When Li2Mn3B2O7 (Cc) (double counting: following, kelvin: 600) is calculated with PBEsol+DMFT at 600 K, paramagnetic, the DMFT band gap in the paramagnetic phase is 4.7 eV, the largest long-lived local moment of the paramagnet along a single axis from dynamical mean-field theory is 4.8 μB and the largest equal-time local moment along one axis in DMFT is 4.84 μB.

When VMgO4H2 (No. 13) is calculated with r²SCAN+D3, the largest atomic magnetic moment is 0.80 μB, the magnetisation μ0M is 0.19 T and the lowest energy among non-FM spin configurations, referenced to FM is 4.3 meV per magnetic atom.

When LiNi3O4 (I4/mmm) is calculated with r²SCAN+U, the formation enthalpy is -1.3 eV/atom.

We ran r²SCAN+rVV10 on NaKTe2 (No. 194) and found that its density is 3.56 g/cc, its energy relative to competing phases is 58 meV atom⁻¹ and its E_coh is 2.66 eV/atom.

When InB3N4 (No. 25) is calculated with PBE+D3(BJ), the density is 3.776 g/cc, the mean nearest-neighbour distance is 1.491 Å, the a-axis lattice constant is 2.654 Å, the lattice parameter b is 6.091 Å, the lattice constant c is 5.530 Å and the avg. NN distance at the In site (3 neighbors) is 1.987 Å.

We ran DFT-r2SCAN on VKBr3 (No. 194) and found that its density is 3.70 g/cc, its energy relative to competing phases is 3 meV atom⁻¹ and its E_coh is 3.48 eV/atom.

When AlVN2 (No. 115) is calculated with MACE-MPA-0 (machine-learned potential), the atomic volume is 11 Å³/atom.

When RaAg2S2 (P-3m1) is calculated with DFT-r2SCAN, the atomic volume is 25 Å³/atom.

When cobalt-site aluminum (AlCo) (next to 4 Co, 4 Fe and 4 Ni) in Ni3Co3Fe2 (No. 115) (with 16.7% aluminum) is calculated with DFT-PBE, the D(E) averaged from about 0.4 eV below to about 0.4 eV above EF is 0.885 states/eV per atom, the spin polarisation near the Fermi level is -44.44 %, the total magnetic moment per cell is 21.14 μB and the largest on-site spin moment is 2.698 μB.

We ran VASP (PBEsol with hybrid band edges) on GaSb with Zn impurities at 10^20.15 cm⁻³, grown at 700 °C under conditions corresponding to 0.7 on a scale from anion-poor (0) to anion-rich (1) and found that its common logarithm of the number of holes per cubic centimeter is 20.15, its log10 of the compensating charge concentration in cm⁻³ is 17.38 and its μ − μ_sat is -0.156 eV.

We ran r²SCAN+rVV10 on Cd2MgP2 (No. 164) and found that its net magnetization is 0.0 μ_B/atom.

We ran VASP (HSE06 on PBE+U geometries) on Ba in a 10 nm thick Al9Ga8In19N36 layer and found that its level position in the gap, Et − E_VBM is 1.210 eV, its electron-capture barrier energy is 0.0219 eV, its log₁₀ τ_SRH is -9.56 s and its log₁₀ η_IQE (J = 10 A/cm²) is -1.27 %.

When Ga2SbP (No. 115) is calculated with r²SCAN, on the structure from HSE06, of the electrons alone, at long wavelengths, the n_r2SCAN is 3.561 and the Δn (r2SCAN) is 0.033.

We ran rev-vdW-DF2 on an ultrathin sheet of titanium(IV) selenide (two stacked monolayers, same orientation, selenium above deeper-lying selenium) and found that its D(E) averaged from about 0.2 eV below to about 0.2 eV above EF is 0.309 states/eV per atom.

We ran r²SCAN+rVV10 on K2PdBr6 (R-3) and found that its density is 4.19 g/cc and its E_coh is 2.80 eV/atom.

When TiZr2Br6 (No. 8) is calculated with DFT-HSE06, the computed min. direct gap is 1.53 eV.

We ran DFT-PBE on TiGeSi2N4O2 (No. 1) (+2% strain along the [010] axis, no transverse cell relaxation) and found that its computed energy gap is 2.5 eV.

We ran PET-MAD-S 1.6+D3(BJ) (machine-learned potential) on Sb2SSeTe (No. 160) ((0001) biaxial strain, ε = +1.5%) and found that its strain-induced change in total energy is 2.814 meV atom⁻¹ and its average in-plane normal stress (+ tensile, − compressive) is 1.093 GPa.

We ran DFT-PBEsol on half-Heusler HfPtGe (F-43m) (+1% biaxial strain in the (110) plane) and found that its density is 12.83 g/cc, its mean nearest-neighbour distance is 2.646 Å, its shortest Hf–neighbor distance in the first coordination shell is 2.650 Å, its longest Hf–X distance (X = first-shell neighbor) is 2.664 Å and its strain perpendicular to the (110) plane is -0.875 %.

When niobium dioxide fluoride (No. 123) is calculated with DFT-r2SCAN, the atomic volume is 15 Å³/atom.

When Al2Ru4SiB2 (No. 123) is calculated with DFT-r2SCAN, the energy relative to competing phases is 77 meV atom⁻¹ and the density of states at the Fermi energy is 0.21 per eV per atom.

When TlLa2H2 (No. 139) is calculated with anisotropic Eliashberg theory in r²SCAN, the superconducting transition temperature from anisotropic Eliashberg theory with the r2SCAN functional is 0.5 K.

When lithium manganese dioxide (No. 59) (element: Li) is calculated with r²SCAN+U, the energy above hull (E_hull) of the Li-free host framework is 193 meV atom⁻¹.

When W3TiS6Se2 (Imm2) is calculated with rev-vdW-DF2, the formation enthalpy is -1.0 eV/atom.

When Cs2CdSe2O6 (R-3m) (+1.5% biaxial strain in the (10-10) plane) is calculated with DFT-PBE, the computed energy gap is 4.0 eV.

We ran DFT-r2SCAN on FeSr4OS4 (No. 186) and found that its formation enthalpy is -2.2 eV/atom.

When lithium iodide (No. 62) is calculated with DFT-PBE, the density is 3.18 g/cc, the energy relative to competing phases is 14 meV atom⁻¹ and the E_coh is 2.69 eV/atom. Experimentally, LiI (NaCl structure, Fm-3m) has a density of 4.061 g/cm³ (298 K, X-ray density, X-ray diffraction) and a cohesive energy of 2.77 eV per atom.

We ran r²SCAN+U on infinite-layer FeCaO2 (No. 123) and found that its formation enthalpy is -2.3 eV/atom.

When PdTl2I4Br2 (No. 7) is calculated with r²SCAN+rVV10, the net magnetization is 0.0 μ_B/atom.

When rock salt magnesia is calculated with DFT-r2SCAN, the ε(0) is 10. When MgO (Fm-3m) is measured, the static permittivity is 9.65 (298 K, dielectric measurement).

We ran PET-OMAD-S (machine-learned potential) on MoWS6 (No. 99) and found that its atomic volume is 28 Å³/atom.

We ran DFT-r2SCAN on Bi3In2K (No. 113) and found that its net magnetization is 0.0 μ_B/atom.